PBE0 gives t-hafnium oxide an electronic band gap at the PBE0 level of 7.12 eV. Experiment gives HfO2 (phase not stated) a band gap of 5.65 eV (300 K). PBEsol predicts that a (0001)-oriented Ta₂WCo₉ surface [P-3m1, no. 164] (12.4 Å thick) has an electron work function of 5.08 eV. LDA gives V₃Mn₂ReCo₃Pt₃ [P-1, no. 2] (under biaxial strain of +1.5% in the (100) plane) (remark: doubtful) a density of electronic states g(E) within roughly 0.4 eV on either side of the Fermi level of 0.895 states/eV per atom, a spin polarization near E_F of -3.06 % and a maximum spin magnetic moment on a single atom of 2.033 Bohr magnetons. r2SCAN predicts that Tb₃WO₆(BO₃) [P6₃, no. 173] has a formation energy from the elements of -3.35 eV per atom. r2SCAN predicts that Fe3Al4 [I4/mmm] has a Fe 3d orbital occupancy per atom of 7.0, an occupied Fe 3d band centre relative to E_F of -2.08 eV, an Al 3p orbital occupancy per atom of 2.3 and an occupied Al 3p band centre relative to E_F of -4.16 eV. optB88-vdW predicts that InVO4 [Cmcm] has an average volume per atom of 13.8 Å^3/atom. In the lab, it shows a volume of 13.53 Å³/atom (diffraction). r2SCAN gives Na₂PbOsO₆ [C2/m, no. 12] an average volume per atom of 13.6 Å^3/atom. r2SCAN predicts that BaAl₂P₂ [P2₁/m, no. 11] has a ∂E_g/∂p of -23.1 meV/GPa, a computed band gap volume deformation potential of 1.24 eV, a computed logarithmic volume derivative of the minimum direct bandgap of 1.25 eV and a K of 53.6 GPa. r2SCAN predicts that HfTiAu₆ [C2/m, no. 12] has a density of states at the Fermi energy of 0.44 per eV per atom. r2SCAN predicts that Ag₄Al₅ [Cm, no. 8] has an average atomic basin volume of silver from Bader analysis of 19.9 Å3 and an average atomic basin volume of aluminum from Bader analysis of 13.6 Å3. r2SCAN predicts that EuAuAs [P6₃/mmc, no. 194] has an average volume per atom of 23.7 Å^3/atom. r2SCAN gives Hf₃Tc₂In [P4/mmm, no. 123] an average atomic basin volume of hafnium from Bader analysis of 14.6 Å3, an average atomic basin volume of technetium from Bader analysis of 22.1 Å3 and an average atomic basin volume of indium from Bader analysis of 24.6 Å3.